DFT results

r2SCAN+U gives denningite-type MnTe₂O₅ a rms displacement along one axis at 298 K (Mn) of 0.144 Å, a rms displacement along one axis at 298 K (Te) of 0.092 Å and a rms displacement along one axis at 298 K (O) of 0.112 Å.

r2SCAN meta-GGA predicts that monoclinic MgNiZn₁₁ in C2/m, No. 12 has a plasma frequency of 5.91 eV, a rms Fermi velocity of 7.85 ×10⁵ m/s, a resistivity times mean free path of 12.1 ×10⁻¹⁶ Ω m², a lowest plasma frequency of 5.45 eV, a highest plasma frequency of 6.13 eV and a resistivity times mean free path along best axis of 11.3 ×10⁻¹⁶ Ω m².

r2SCAN meta-GGA gives SrPdCuSb2 in P4/nmm a wavelength (dip in reflectance) of 550 nm and a reflectance (dip in reflectance) of 25 %.

r2SCAN+rVV10 predicts that NaCl-type indium monotelluride (calculated at 300 K) has a median free path (heat carriers) of 9.8 nm, a median speed (heat carriers) of 1.8 km/s and a median lifetime (heat carriers) of 4.5 ps.

HSE06 hybrid DFT gives Li14MnN5 in Cmcm a calculated band gap of 0.75 eV.

r2SCAN meta-GGA gives triclinic Sr₆Sb₂O₁₁ in P1, No. 1 a mean Bader charge (Sr) of 1.61 e, a mean Bader charge (Sb) of 2.93 e and a mean Bader charge (O) of -1.41 e.

r2SCAN meta-GGA predicts that tetragonal Pt₇SnSi₂ in I4/mmm, No. 139 has a mean interband ε2 from 800 to 2500 nm of 34.

r2SCAN+rVV10 predicts that monoclinic CsTlBeBr₄ in P2₁/m, No. 11 has a distance to the next valence band of 0.07 eV.

r2SCAN meta-GGA gives cadmium germanium phosphide chalcopyrite a volume of 22.4 Å³ per atom. In experiments on CdGeP2 (I-42d), the volume is 22.15 Å³/atom (diffraction).

r2SCAN meta-GGA gives cubic In₃AlF₆ in Fm3̄m, No. 225 a volume of 16.9 Å³ per atom.

r2SCAN meta-GGA predicts that tetragonal Na₂PrDyO₄ in I4̄m2, No. 119 has a hole mass (in the ab plane) of 0.70 m_e and a hole mass (along c) of 17 m_e.

r2SCAN meta-GGA gives trigonal CaMn₂P₂ in P3̄m1, No. 164 an electron effective mass of 0.82 electron masses.

GGA-PBEsol predicts that monoclinic HfTiN₂(100) surface in C2/m, No. 12 (4.6 Å thick film) has a density of states within about 0.2 eV of the Fermi level of 0.724 states/eV per atom.

PET-MAD-S 1.6 (machine-learned potential) predicts that tetragonal Fr₂NbSeCl₅ in I4mm, No. 107 has a formation energy of -1.84 eV per atom.

BEEF-vdW gives diyttrium carbide electride (+3.6% [0001]/[112̄0] shear strain) a density of states within about 0.2 eV of the Fermi level of 0.896 states/eV per atom, a mean Fermi velocity of 2.120 10⁵ m/s, an energy relative to the unstrained cell of 1.297 meV/atom and a shear stress of 0.508 GPa.

DD-RSH-CAM predicts that a zirconium interstitial in tetragonal Zr₃SiO₈ in I4̄2m, No. 121 (remark: further charges may be stable) has a transition level above valence band (+4/+2) of 4.22 eV, a transition level below conduction band (+4/+2) of 2.53 eV, a transition level above valence band (+2/+1) of 5.58 eV and a transition level below conduction band (+2/+1) of 1.17 eV.

r2SCAN meta-GGA predicts that kyanite-type Al₂GeO₅ in P1̄, No. 2 has a distance to the next valence band of 0.07 eV.

r2SCAN meta-GGA gives BaZnF6 in R-3m an electrons per atom (filled shells, Ba 5p) of 6.0, a band centre from the valence band top (filled shells, Ba 5p) of -8.43 eV, an electrons per atom (filled shells, Zn 3d) of 9.5, a band centre from the valence band top (filled shells, Zn 3d) of -5.73 eV, an electrons per atom (filled shells, F 2p) of 5.6 and a band centre from the valence band top (filled shells, F 2p) of -1.55 eV.

r2SCAN meta-GGA gives orthorhombic V₆Cr₅Ni in Immm, No. 71 a volume of 12.6 Å³ per atom.

r2SCAN meta-GGA gives monoclinic BaPrTcN₄ in P2₁/m, No. 11 (remark: 4f levels left out) an energy above hull of 0.0 meV/atom and a density of 5.62 g/cm³.

r2SCAN meta-GGA gives rhombohedral MgLa₂HfO₆ in R3̄, No. 148 (lattice parameters set to MgLa₂GeO₆ values) a mean distance to the nearest neighbour of 2.044 Å and a mean distance from the Hf site to its 6 nearest neighbours of 2.014 Å.

r2SCAN+rVV10 gives monoclinic Rb₃ScS₃ in C2/m, No. 12 an electron effective mass of 2.00 electron masses.

r2SCAN+rVV10 predicts that amorphous In28Zn28Ga26Al18 oxide (remark: a learned potential made the glass; this method failed its lab check; its conductivities tend to be low) has a Allen-Feldman thermal conductivity at 300 K of 0.783 W/(m K) and a thermal diffusivity at 300 K of 0.307 mm²/s.

r2SCAN meta-GGA gives tetragonal HfZr₂Ni₄Bi₂Sb₂ in I4̄2m, No. 121 a rms displacement at 298 K (Bi, c) of 0.062 Å, a rms displacement at 298 K (Bi, perpendicular to c) of 0.080 Å, a rms displacement at 298 K (Sb, c) of 0.078 Å and a rms displacement at 298 K (Sb, perpendicular to c) of 0.063 Å.

r2SCAN+rVV10 gives a neutral selenium-site vacancy in orthorhombic BiAlSe₃ in Ama2, No. 40 a change of the net moment by a vacancy of 0.00 μB.

r2SCAN meta-GGA predicts that hexagonal YZrB₄ in P6/mmm, No. 191 has an absorption of a small sphere in water (400 to 700 nm) of 12 μm²/μm³ and an absorption of a small sphere in water (700 to 1350 nm) of 11 μm²/μm³.

HSE06 hybrid DFT gives rhombohedral PaTi₄S₈ in R3̄m, No. 166 a calculated gap of one spin of 1.06 eV.

r2SCAN meta-GGA predicts that hexagonal Sc₂Ni₃Zn in P6₃/mmc, No. 194 has an interband ε2 (0.5 eV) of 55, an interband ε2 (0.75 eV) of 47, an interband ε2 (1 eV) of 44, an interband ε2 (1.25 eV) of 36, an interband ε2 (1.5 eV) of 35 and an interband ε2 (2 eV) of 23.

HSE06 hybrid DFT gives dibasic lead sulfate (Pb₃O₂(SO₄)) in P2₁/m, No. 11 a calculated band gap of 3.88 eV.

r2SCAN meta-GGA gives orthorhombic CaCuMg₁₄O₁₆ in Pmmm, No. 47 a mean phonon frequency (Ca) of 319 cm-1, a mean phonon frequency (Cu) of 210 cm-1, a mean phonon frequency (Mg) of 336 cm-1 and a mean phonon frequency (O) of 431 cm-1.

r2SCAN+rVV10 with HSE06 band edges gives Te on Zn's site in Zn2TeSe in I-42d an emission width at 300 K (hole capture at charge -1) of 0.45 eV.

r2SCAN meta-GGA gives Ir4Ga8B in I41/acd a resistivity times mean free path along worst axis of 75.3 ×10⁻¹⁶ Ω m².